compound	symmetry	case	method	remark	result	expt.
BaCuCrF7	Cc	-	r2SCAN+U	-	E above hull 10 meV per atom; mass per unit volume 4.93 g/cm^3	-
Sc2IrO5	P2/m, No. 10	no spin	DFT-r2SCAN	-	mass per unit volume 6.57 g/cm^3; atomization energy per atom 6.37 eV atom⁻¹; DOS at the Fermi level 0.219 per eV per atom	-
amorphous Co63B20Hf17	-	-	DFT-r2SCAN	a learned potential made the glass	mass density ρm 10.244 g/cm^3; ΔEf -0.142 eV atom⁻¹	-
WRu3O8	Immm	-	r2SCAN-L	-	average DOS within approximately ±0.4 eV of the Fermi level 0.481 states/eV per atom	-
Rb3Sr2US6	C2/m, No. 12	-	r2SCAN+rVV10	-	U magnetic moment 1.21 μ_B	-
Ti6Fe5Cu	Immm, No. 71	-	DFT-r2SCAN	-	V/N 13.5 A^3/atom	-
Ca2ZnSnN	P4/mmm, No. 123	-	DFT-PBEsol	-	bulk modulus 63 GPa	-
Rb2K3InPb8	R-3m	-	DFT-r2SCAN	-	size of the In NMR quadrupolar coupling CQ 209 MHz; frequency of the uppermost In NQR line 34.8 MHz	-
ordered Mg0.5Hg0.5O	R-3m, No. 166	-	r2SCAN+rVV10	-	heat of formation -1.58 eV atom⁻¹	-
Zr6FeRh5	Cmmm, No. 65	-	DFT-r2SCAN	-	density of states at the Fermi level 0.78 per eV per atom	-
Ti6CuGa2	P-62m, No. 189	-	DFT-r2SCAN	-	Bader volume averaged over Ti sites 13.2 Å3; Bader volume averaged over Cu sites 20.9 Å3; Bader volume averaged over Ga sites 22.7 Å3	-
NaWO3	Im-3, No. 204	(310) face	DFT-r2SCAN	-	γ_surf 1.21 J m⁻²	-
Y3Pt4Si6	P21/m, No. 11	-	DFT-r2SCAN	-	mean net atomic charge of Y from Bader analysis 1.76 e; mean net atomic charge of Pt from Bader analysis -2.17 e; mean net atomic charge of Si from Bader analysis 0.57 e	-
Hf2ZrSi2	P4/mbm, No. 127	(310) face	DFT-r2SCAN	-	γ_surf 2.23 J m⁻²	-
Rb2K2HgBi2	R-3m, No. 166	-	r2SCAN+rVV10	-	E above hull 5 meV per atom; atomization energy per atom 1.81 eV atom⁻¹; mass per unit volume 4.34 g/cm^3; formation energy with SOC -0.488 eV atom⁻¹	-
dipotassium disilicate	Cc, No. 9	H at an interstitial site	r2SCAN with HSE06 band edges	-	zero-phonon line for hole capture in charge state 0 4.05 eV; reorganisation energy λ for hole capture by a centre of charge 0 3.66 eV; mean energy of the phonons coupled to hole capture by a centre of charge 0 127 meV; classical barrier height Eb for nonradiative h⁺ capture at q = 0 0.01 eV	-
Mo2CrSi	P42/mmc, No. 131	-	DFT-r2SCAN	-	V/N 13.9 A^3/atom	-
KSb	P21/c, No. 14	-	DFT-HSE06	-	electronic dielectric constant 6.96; n 2.64; refractive index anisotropy (Δn) 0.628; electronic zero-frequency reflectivity R(0) 0.203; electronic polarizability αe 11.9 Å³ per formula unit	-
HfNbSn	I4mm, No. 107	-	DFT-r2SCAN	-	ħω_p 2.23 eV; root-mean-square Fermi velocity 2.75 ×10⁵ m/s; ρ·λ 28.7 ×10⁻¹⁶ Ω m²; lowest free-carrier plasma energy 1.55 eV; ħω_p (max) 2.51 eV; product of resistivity and electron mean free path along the most favourable axis 22.9 ×10⁻¹⁶ Ω m²	-
MgGa2SnN4	I-42m	-	DFT-r2SCAN	-	specific isochoric heat capacity cv at T = 298 K 0.422 J/(g K)	-
V4Pt2CN	P-3m1, No. 164	-	DFT-r2SCAN	-	volume-normalised absorption cross-section of a small spherical particle in water over 400–700 nm 12 μm²/μm³; volume-normalised absorption cross-section of a small spherical particle in water over 700–1350 nm 3.8 μm²/μm³	-
smithsonite (ZnCO3)	R-3c	-	DFT-PBEsol	-	elastic stiffness c33 156 GPa; elastic stiffness c44 42.6 GPa; elastic stiffness c66 69.8 GPa	-
Zr2Ga	P63/mmc, No. 194	-	DFT-r2SCAN	-	V/N 20.0 A^3/atom	Zr2Ga (I4/mcm): volume = 20.39 Å³/atom (diffraction)
MnOs2O6	P-31m, No. 162	-	r2SCAN+U	-	magnetization allowing for noncollinear spins 0.13 T; resultant moment per magnetic site with spin orientations relaxed 0.37 μ_B	-